DFT results

| formula | symmetry | system | expt. | method | result |
|---|---|---|---|---|---|
| monoclinic Ca₂PbS₄Sn | P2/m | - | - | DFT-r2SCAN | electron density of states mass 0.37 m_e; effective density of conduction states at 300 K 5.6e+18 per cm³; distance to the next conduction band 0.45 eV; hole mass 0.38 m_e; hole density of states mass 0.36 m_e; effective density of valence states at 300 K 5.5e+18 per cm³ |
| rhombohedral Mg₁₀N | R-3m | - | - | DFT-PBEsol | phonon-limited resistivity at 300 K along the best direction 7.30 μΩ cm; ratio of the highest to the lowest resistivity by direction 3.06; phonon-limited resistivity at 77 K by Ziman's formula 1.19 μΩ cm; rise of the phonon-limited resistivity with temperature at 300 K 0.379 % per K; Drude lifetime of the electrons at 300 K 19.4 fs; plasma energy in PBEsol 5.17 eV |
| TiNi2 | Cmcm | - | - | DFT-r2SCAN | lowest optical phonon at the zone centre (negative if imaginary) 121.7 cm⁻¹ |
| monoclinic Cl₃SZr | P2/c | - | - | r2SCAN+rVV10 | electrons per atom (filled shells, Zr 4d) 2.5; electrons per atom (filled shells, S 3p) 4.2; band centre from the valence band top (filled shells, S 3p) -2.75 eV; electrons per atom (filled shells, Cl 3p) 5.4; band centre from the valence band top (filled shells, Cl 3p) -2.73 eV |
| hexagonal CaSi₂ | P6₃/mmc | - | CaSi2 (3-layer polytype, R-3m): band gap = 0 eV (metallic, no gap) | HSE06+D3 | calculated band gap 0.0 eV |
| (0001) rhombohedral C₃NTa₆ surface | R3 | terminated by N over 3 Ta and, on the other side, terminated by C over 3 Ta, C and C | - | DFT-r2SCAN | mean surface energy 3.23 J/m²; mean tensile surface stress averaged over directions -0.5 N/m |
| hexagonal AmAu₃Pd₂ | P6/mmm | - | - | DFT-r2SCAN | mean Bader charge (Am) 1.44 e; mean Bader charge (Pd) -0.23 e; mean Bader charge (Au) -0.33 e |
| KBr(100)/AlInN₂(010) [wurtzite (10-10)] | - | - | - | r2SCAN+rVV10 with HSE06 band edges | valence offset (film less substrate) -1.58 eV; conduction offset (film less substrate) 1.42 eV |